Calculated properties

[r2SCAN meta-GGA] SrSc3B4O12 [R32]: energy above the convex hull = 40 meV per atom, cohesive energy (E_coh) = 6.74 eV atom⁻¹, total DOS at the Fermi energy = 0.33 per eV per atom, γ_bare = 15.6 mJ/(mol K²), ρ_calc = 3.36 g/cc
[PBEsol+DMFT] InNb3 [Pm-3n]: Sommerfeld coefficient γ = 19.640 mJ/(mol K²)
[r2SCAN meta-GGA] Co6Si2B [P-62m]: energy above the convex hull = 44 meV per atom, cohesive energy (E_coh) = 5.11 eV atom⁻¹, total DOS at the Fermi energy = 0.49 per eV per atom, γ_bare = 10.53 mJ/(mol K²), ρ_calc = 7.73 g/cc
[PBEsol+DMFT] AlNi5Pt6(100) surface [C2/m], 12.9 Å thick film: Sommerfeld coefficient γ = 100.57 mJ/(mol K²)
[PET-OMat, harmonic, at constant volume, on a structure that the potential relaxed and DFT didn't] RuNpMgO6 [P-1]: lattice specific heat C_v at 298 K (harmonic phonons, ML potential) = 174.6 J/(mol K)
[r2SCAN meta-GGA] Ag5BrCl5 [C2/m]: energy above the convex hull = 9 meV per atom, cohesive energy (E_coh) = 2.61 eV atom⁻¹, total DOS at the Fermi energy = 0.37 per eV per atom, γ_bare = 9.7 mJ/(mol K²), ρ_calc = 5.29 g/cc
[PBEsol+DMFT] InTi3N [Pm-3m]: Sommerfeld coefficient γ = 14.645 mJ/(mol K²)
[r2SCAN meta-GGA] Au4SrTe [F-43m]: energy above the convex hull = 170 meV per atom, cohesive energy (E_coh) = 3.47 eV atom⁻¹, total DOS at the Fermi energy = 0.005 per eV per atom, γ_bare = 0.072 mJ/(mol K²), ρ_calc = 12.64 g/cc, E_form (SOC) = -0.503 eV atom⁻¹
[PBEsol+DMFT] MnHf3P4 [P3m1]: Sommerfeld coefficient γ = 11.040 mJ/(mol K²)
[r²SCAN+rVV10] TaSb3S8 [R-3m]: energy above the convex hull = 50 meV per atom, cohesive energy (E_coh) = 3.92 eV atom⁻¹, total DOS at the Fermi energy = 0.37 per eV per atom, γ_bare = 10.4 mJ/(mol K²), ρ_calc = 4.70 g/cc, E_form (SOC) = -0.462 eV atom⁻¹
[r²SCAN, harmonic] WB [Cmcm]: band-edge frequency ratio f_upper/f_lower of the first phononic bandgap calculated with r2SCAN (1 if no gap exists) = 1.85, zero-point energy (ZPE) calculated with r2SCAN = 66.7 meV per atom, vibrational contribution to the entropy at 298 K using the r²SCAN functional = 42.4 J/(mol K); vs experiment: WB (tetragonal, I41/amd): standard entropy 33.1 J/(mol K) (298 K)
[PBEsol+DMFT] AlFeOsTi [F-43m]: Sommerfeld coefficient γ = 14.448 mJ/(mol K²)
[r²SCAN, harmonic] Be3N2 [R-3c]: band-edge frequency ratio f_upper/f_lower of the first phononic bandgap calculated with r2SCAN (1 if no gap exists) = 1, zero-point energy (ZPE) calculated with r2SCAN = 108.4 meV per atom, vibrational contribution to the entropy at 298 K using the r²SCAN functional = 39.5 J/(mol K); vs experiment: Be3N2 (α, Ia-3): standard entropy 8.2 cal/(mol K) (298 K)
[PBEsol+DMFT] Fe2W2ScLa [Pmna], SL with (m, n) = (2, 2): Sommerfeld coefficient γ = 22.524 mJ/(mol K²)
[r²SCAN+rVV10] TaHf2Te6 [C2/m]: energy above the convex hull = 45 meV per atom, cohesive energy (E_coh) = 4.83 eV atom⁻¹, total DOS at the Fermi energy = 0.38 per eV per atom, γ_bare = 8.01 mJ/(mol K²), ρ_calc = 7.98 g/cc, E_form (SOC) = -0.749 eV atom⁻¹
[r2SCAN meta-GGA] Mg3Pd2Zn [P4/mmm]: energy above the convex hull = 30 meV per atom, cohesive energy (E_coh) = 2.99 eV atom⁻¹, total DOS at the Fermi energy = 0.33 per eV per atom, γ_bare = 4.62 mJ/(mol K²), ρ_calc = 6.00 g/cc
[r²SCAN+rVV10] ThCeKTe6 [Amm2]: energy above the convex hull = 23 meV per atom, cohesive energy (E_coh) = 4.21 eV atom⁻¹, total DOS at the Fermi energy = 0.40 per eV per atom, γ_bare = 8.55 mJ/(mol K²), ρ_calc = 6.12 g/cc, E_form (SOC) = -1.252 eV atom⁻¹
[r²SCAN+U+rVV10] CsCoCl3 [P63/mmc]: molar heat capacity at constant volume at 50 K = 48.5 J/(mol K), molar heat capacity at constant volume at 100 K = 87.5 J/(mol K), molar heat capacity at constant volume at 200 K = 112.5 J/(mol K), molar heat capacity at constant volume at 298 K = 119.0 J/(mol K), molar heat capacity at constant volume at 600 K = 123.0 J/(mol K), molar heat capacity at constant volume at 1000 K = 124.0 J/(mol K)
[r2SCAN meta-GGA] Au3Pd [I4/mmm]: energy above the convex hull = 0.0 meV per atom, cohesive energy (E_coh) = 3.68 eV atom⁻¹, total DOS at the Fermi energy = 0.30 per eV per atom, γ_bare = 2.80 mJ/(mol K²), ρ_calc = 17.21 g/cc, E_form (SOC) = -0.099 eV atom⁻¹; vs experiment: Au3Pd (alloy, Fm-3m): formation enthalpy -32 kJ/mol, or -0.082 eV/atom (298 K, direct reaction calorimetry)
[r²SCAN, quasi-harmonic to first order, at constant pressure, with the electrons' part, if any] Ba2HfZrO6 [Fm-3m]: heat capacity at constant pressure at 300 K (r2SCAN) = 210 J/(mol K)
[r²SCAN+rVV10] BiPtBa [P-6m2]: energy above the convex hull = 15 meV per atom, cohesive energy (E_coh) = 4.49 eV atom⁻¹, total DOS at the Fermi energy = 0.76 per eV per atom, γ_bare = 5.37 mJ/(mol K²), ρ_calc = 9.74 g/cc, E_form (SOC) = -0.808 eV atom⁻¹
[r2SCAN meta-GGA] PtAc2RaO5 [P4/mbm]: phonon entropy at 50 K = 36.9 J/(mol K), phonon entropy at 100 K = 98.1 J/(mol K), phonon entropy at 200 K = 198.9 J/(mol K), phonon entropy at 298 K = 271.8 J/(mol K), phonon entropy at 600 K = 416.7 J/(mol K), phonon entropy at 1000 K = 528.3 J/(mol K)
[r2SCAN meta-GGA] AlInPAs [Pmm2]: lowest zone-center optical phonon frequency (negative if imaginary) = 85.42 cm⁻¹, mean coefficient of linear thermal expansion at T = 300 K = 4.416 10⁻⁶/K, thermodynamic Grüneisen parameter γ_th at 300 K = 0.631, C_p(300 K) = 89.28 J/(mol K), entropy at 298.15 K = 116.40 J/(mol K)
[r²SCAN+rVV10] Cs3Y2Br9 [R-3c]: phonon entropy at 50 K = 178 J/(mol K), phonon entropy at 100 K = 357 J/(mol K), phonon entropy at 200 K = 577 J/(mol K), phonon entropy at 298 K = 711 J/(mol K), phonon entropy at 600 K = 952 J/(mol K), phonon entropy at 1000 K = 1130 J/(mol K)
[r2SCAN meta-GGA] GaNb3P6O24 [R3]: phonon entropy at 50 K = 41 J/(mol K), phonon entropy at 100 K = 136 J/(mol K), phonon entropy at 200 K = 354 J/(mol K), phonon entropy at 298 K = 544 J/(mol K), phonon entropy at 600 K = 993 J/(mol K), phonon entropy at 1000 K = 1384 J/(mol K)
[r2SCAN meta-GGA] ScNa2Rb3F9 [P-3m1]: energy above the convex hull = 39 meV per atom, cohesive energy (E_coh) = 4.24 eV atom⁻¹, total DOS at the Fermi energy = 0.28 per eV per atom, γ_bare = 9.9 mJ/(mol K²), ρ_calc = 3.58 g/cc
[r²SCAN+rVV10] sulvanite-type VCu3Te4: molar heat capacity at constant volume at 50 K = 72.8 J/(mol K), molar heat capacity at constant volume at 100 K = 136.0 J/(mol K), molar heat capacity at constant volume at 200 K = 178.4 J/(mol K), molar heat capacity at constant volume at 298 K = 189.6 J/(mol K), molar heat capacity at constant volume at 600 K = 196.8 J/(mol K), molar heat capacity at constant volume at 1000 K = 198.4 J/(mol K)
[r2SCAN meta-GGA] AuNi8 [I4/mmm]: energy above the convex hull = 59 meV per atom, cohesive energy (E_coh) = 4.46 eV atom⁻¹, total DOS at the Fermi energy = 1.28 per eV per atom, γ_bare = 27.09 mJ/(mol K²), ρ_calc = 10.86 g/cc, E_form (SOC) = 0.050 eV atom⁻¹
[r2SCAN meta-GGA] Sn4Co4La3 [C2/m]: energy above the convex hull = 186 meV per atom, cohesive energy (E_coh) = 4.34 eV atom⁻¹, total DOS at the Fermi energy = 0.51 per eV per atom, γ_bare = 13.2 mJ/(mol K²), ρ_calc = 7.15 g/cc, E_form (SOC) = -0.364 eV atom⁻¹
[r2SCAN meta-GGA] Ba4In3Ga [Pmm2]: energy above the convex hull = 41 meV per atom, cohesive energy (E_coh) = 2.79 eV atom⁻¹, total DOS at the Fermi energy = 0.31 per eV per atom, γ_bare = 5.84 mJ/(mol K²), ρ_calc = 4.99 g/cc
[r2SCAN meta-GGA] GaCoV [P63/mmc]: energy above the convex hull = 113 meV per atom, cohesive energy (E_coh) = 4.28 eV atom⁻¹, total DOS at the Fermi energy = 0.60 per eV per atom, γ_bare = 4.20 mJ/(mol K²), ρ_calc = 8.14 g/cc
[r2SCAN meta-GGA] GaPdMg [Pnma]: energy above the convex hull = 0.0 meV per atom, cohesive energy (E_coh) = 3.48 eV atom⁻¹, total DOS at the Fermi energy = 0.29 per eV per atom, γ_bare = 2.04 mJ/(mol K²), ρ_calc = 6.75 g/cc